First-principles data

Within PBEsol+DMFT at 600 K, monoclinic sodium nickel oxide (NaNi₂O₄) [C2/m] (double counting: following, kelvin: 600) is found to have a smaller of the magnetic-ion shares of the valence and conduction band edge states in DMFT, taken as 0 when no gap exists or a wide band sets it of 0.0 % and an electronic heat capacity coefficient by DMFT of 41.3 mJ/(mol K²).
Within PET-OMAD-S (machine-learned potential), cubic Ag [Fm3̄m] is found to have an average linear thermal expansion coefficient at room temperature of 16.89 ppm/°C, a mode-averaged Grüneisen parameter at room temperature of 2.350, an isobaric heat capacity Cp at room temperature of 25.11 J/(mol K) and an absolute entropy at 298.15 K of 40.65 J/(mol K). In experiments on it, the linear thermal expansion coefficient is 19.3 10⁻⁶/K (273 to 373 K), the Grüneisen parameter is 2.4 (fcc, 298 K, from expansion, compressibility and heat capacity), the heat capacity is 25.351 J/(mol K) (fcc, 298 K) and the standard entropy is 42.55 J/(mol K) (native silver, 298 K).
Within PBEsol, bcc W is found to have an average linear thermal expansion coefficient at room temperature of 4.391 ppm/°C, a mode-averaged Grüneisen parameter at room temperature of 1.694, an isobaric heat capacity Cp at room temperature of 24.19 J/(mol K) and an absolute entropy at 298.15 K of 33.01 J/(mol K). Experimentally, it has a linear thermal expansion coefficient of 4.4 10⁻⁶/K (293 to 373 K, wire), a Grüneisen parameter of 1.6, a heat capacity of 25.4 J/(mol K) (bcc, 293 K) and a standard entropy of 32.6 J/(mol K) (298.15 K, evaluated compilation).
Within PBEsol+DMFT at 600 K with J = 0.3 eV, paramagnetic, LaNiO3 [Pnma] (j: 0.3, double counting: following, kelvin: 600) is found to have a paramagnetic DMFT band gap of 0.0 eV, a mass enhancement m*/m from DFT+DMFT of 1.8, a γ per formula unit (DMFT) of 7.3 mJ/(mol K²), a maximum single-axis long-lived local moment of the paramagnetic phase from DMFT of 0.3 μB and a largest equal-time local moment along one axis in DMFT of 1.20 μB. As measured, LaNiO3 (R-3c) has a Sommerfeld coefficient of 11.7 mJ/(mol K²) (on a single crystal). As measured, LaNiO3 (phase not stated) has a band gap of 0 eV (metallic, no gap).
Within r2SCAN+rVV10, harmonic, PdSeCl [C2/m] is found to have a band-edge frequency ratio f_upper/f_lower of the first phononic bandgap calculated with r2SCAN (1 if no gap exists) of 1.29, a zero-point energy (ZPE) calculated with r2SCAN of 31.2 meV/atom, a DFT (r2SCAN) vibrational entropy at T = 298 K of 105.3 J/(mol K) and a harmonic heat capacity CV at 298 K (r2SCAN) of 70.2 J/(mol K).
Within a learned potential, harmonic, at constant volume, on a structure that the potential relaxed and DFT didn't, NaCo2P2 [I4/mmm] is found to have a constant-volume heat capacity CV at 298 K (MLIP, harmonic approximation) of 109.5 J/(mol K).
cubic tantalum tin antimonide (Ta₆SnSb) [Pm3̄] was studied in PET-OMAD-S (machine-learned potential), where its average linear thermal expansion coefficient at room temperature equals 8.090 ppm/°C, its mode-averaged Grüneisen parameter at room temperature equals 2.014, its isobaric heat capacity Cp at room temperature equals 195.12 J/(mol K) and its absolute entropy at 298.15 K equals 303.76 J/(mol K).
Within PET-OMAD-S (machine-learned potential), Cu3Au-type Pt₃Zn is found to have an average linear thermal expansion coefficient at room temperature of 9.922 ppm/°C, a mode-averaged Grüneisen parameter at room temperature of 2.306, an isobaric heat capacity Cp at room temperature of 98.48 J/(mol K) and an absolute entropy at 298.15 K of 158.28 J/(mol K).